DFT results

1. Pt₃Cu₂ [#166], external pressure of 4 GPa: DFT (PBEsol) average volume per atom 13.5 Å³ per atom
2. WZnAl₂ [#139]: DFT (r2SCAN) average volume per atom 14.6 Å³ per atom
3. InGa2Al2P5 [R3m]: DFT (PBEsol) average volume per atom 21.3 Å³ per atom
4. Ag₅BrI₄ [#139]: DFT (PBEsol) average volume per atom 26.1 Å³ per atom
5. CaScAg₂Ge₂ [#164]: DFT (r2SCAN) average volume per atom 20.6 Å³ per atom
6. LaAuSeSO₈ [#156]: SevenNet-l3i5 (machine-learned potential) average volume per atom 16.7 Å³ per atom
7. spinel CdCr2S4 [Fd-3m]: BLYP average volume per atom 20.7 Å³ per atom; vs measured: volume = 19.05 Å³/atom (diffraction)
8. Co3Cu4 [R3m]: PET-OMat-S (machine-learned potential) average volume per atom 11.4 Å³ per atom
9. MgSiTeO6 [P42nm]: hybrid DFT (HSE06) average volume per atom 9.6 Å³ per atom
10. HfSn₃S₄Se₂Te₂ [#8], under biaxial strain of -0.8% in the (001) plane: rev-vdW-DF2 average volume per atom 26.2 Å³ per atom
11. Co₄FePtNi₁₂ [#2]: DFT (r2SCAN) average volume per atom 10.9 Å³ per atom
12. C2H8IN [C2/m], at 1.5 GPa: HSE06+D3(BJ) average volume per atom 10.0 Å³ per atom
13. Ba4Zn2SbAsBi2 [Cm]: DFT (r2SCAN) average volume per atom 37.2 Å³ per atom
14. C₂H₇N₃S₂ [#2]: rVV10 average volume per atom 9.8 Å³ per atom
15. Ba3HfZr2O9 [P-3m1]: MACE-MPA-0 (machine-learned potential) average volume per atom 15.2 Å³ per atom
16. BaRuP [#129]: r2SCAN+rVV10 average volume per atom 26.9 Å³ per atom